Simulation summary

| compound | space group | case | method | remark | result | measured |
|---|---|---|---|---|---|---|
| NaLi2VSe4 | I-42m | - | r2SCAN+rVV10 | - | field gradient Vzz (Na) 0.75 ×10²¹ V/m²; field gradient's asymmetry (Na) 0.00; quadrupole coupling size (Na) 1.89 MHz; highest NQR line (Na) 0.946 MHz; field gradient Vzz (Li) 0.072 ×10²¹ V/m²; field gradient's asymmetry (Li) 0.00 | - |
| MnCo2B(021) | Pnma | - | r²SCAN | - | surface energy 2.7 J/m² | - |
| AgAuZn | P-6m2 | - | r²SCAN | - | field gradient Vzz (Ag) -2.55 ×10²¹ V/m²; field gradient's asymmetry (Ag) 0.00; field gradient Vzz (Zn) 6.53 ×10²¹ V/m²; field gradient's asymmetry (Zn) 0.00; quadrupole coupling size (Zn) 19.3 MHz; highest NQR line (Zn) 5.78 MHz | - |
| Ti2Ni2SnSb | R3m | - | r²SCAN | - | mean interband ε2 from 800 to 2500 nm 4.2 | - |
| strontium tetraborate | Pmn21 | conduction electrons | HSE06 + SOC | - | Seebeck coefficient at 900 K (doping 1e+18 per cm³) -695 μV/K; Seebeck coefficient at 900 K (doping 1e+19 per cm³) -497 μV/K; Seebeck coefficient at 900 K (doping 1e+20 per cm³) -304 μV/K; Seebeck coefficient at 900 K (doping 1e+21 per cm³) -147 μV/K | - |
| CAtN | R3m | keeping the CIN lattice | r2SCAN+D3(BJ) | - | hole mass (harmonic mean over directions) 1.329 m_e | - |
| amorphous Mg36Al35Hf29 oxide | - | - | r2SCAN+rVV10 | a learned potential made the glass; this method failed its lab check; its conductivities tend to be low | Allen-Feldman thermal conductivity (100 K) 0.417 W/(m K); Allen-Feldman thermal conductivity (150 K) 0.637 W/(m K); Allen-Feldman thermal conductivity (200 K) 0.804 W/(m K); Allen-Feldman thermal conductivity (250 K) 0.925 W/(m K); Allen-Feldman thermal conductivity (400 K) 1.12 W/(m K); Allen-Feldman thermal conductivity (500 K) 1.18 W/(m K) | - |
| Ca2Al2Sn2O9 | Pbcn | - | r2SCAN shifted to the HSE06 gap | - | refractive index at long wavelengths 1.79; electronic permittivity 3.19; refractive index at 589 nm 1.81; birefringence at long wavelengths 0.037; birefringence at 589 nm 0.039; Abbe number 47 | - |
| MnFeNi2B4 | Pm | (210) surface | r²SCAN | - | surface energy 1.9 J/m² | - |
| YRuAsO | P4/nmm | - | r²SCAN | - | mean Bader basin volume (Y) 13.6 Å³; mean Bader basin volume (Ru) 17.9 Å³; mean Bader basin volume (As) 20.8 Å³; mean Bader basin volume (O) 13.2 Å³ | - |
| CBr3F3Ge | C2/m | on the lattice of CCl3F3Ge | r2SCAN+D3(BJ) | - | calculated band gap 3.7 eV | - |
| spinel ZnFe2O4 | Fd-3m | - | r2SCAN+U | - | volume 11 Å³ per atom | volume = 10.74 Å³/atom (diffraction) |